At the GGA-PBEsol level, tetragonal B2 Mo1 (space group I4_1/amd) shows a bulk modulus of 330 GPa. When B2 Mo1 (R-3m) is measured, the bulk modulus is 314 GPa (powder, synchrotron XRD in diamond anvil cell to 24.1 GPa).
According to GGA-PBEsol, tetragonal Al6 Co1 Ir1 Ni4 (space group I4mm) has a bulk modulus of 186 GPa.
According to r²SCAN, hexagonal S1 Sn3 Zr5 (space group P6_3/mcm) has a bulk modulus of 121 GPa.
According to r²SCAN, orthorhombic B2 Nd1 Os2 (space group Fddd) has a bulk modulus of 206 GPa.
According to r2SCAN+U, triclinic O13 Si4 V4 (space group P-1) has a bulk modulus of 126 GPa.
According to r²SCAN, tetragonal Li1 Y4 Zn3 (space group I4/mmm) has a bulk modulus of 56 GPa.
According to r²SCAN, tetragonal Hg1 Li1 O4 P1 (space group P-42_1m) has a bulk modulus of 87 GPa.
At the r²SCAN level, monoclinic F5 Sr1 Y1 (space group C2/c) shows a bulk modulus of 83 GPa.
At the r2SCAN+rVV10 level, orthorhombic La2 Sb1 Sn1 (space group Cmcm) shows a bulk modulus of 58 GPa.
At the MACE-MPA-0 (machine-learned potential) level, triclinic Lu1 P4 Sc5 Se4 (space group P-1) shows a bulk modulus of 50 GPa.
According to GGA-PBEsol, monoclinic Ag1 Al1 Se2 Si1 Te2 (space group C2) has a bulk modulus of 36 GPa.
At the rVV10 level, FeBr4 (space group I-42m) shows a bulk modulus of 15 GPa.
At the r²SCAN level, tetragonal Ag2 Ba2 O2 Se2 Zn1 (space group I4/mmm) shows a bulk modulus of 68 GPa.
According to r²SCAN, tetragonal Al1 Ti1 Zn1 Zr1 (space group P4mm) has a bulk modulus of 110 GPa.
At the GGA-PBEsol level, tetragonal As1 Mg1 Pd1 (space group I4/mmm) shows a bulk modulus of 91 GPa.
According to PET-OMAD-S (machine-learned potential), hexagonal Ge1 Ru3 (space group P6_3/mmc) has a bulk modulus of 275 GPa.